compound	space group	functional	bulk modulus [GPa]	measured
tetragonal erbium vanadium oxide (ErVO4)	I41/amd, #141	r²SCAN+D4	153	bulk modulus 134 GPa (single crystal, single-crystal XRD in helium)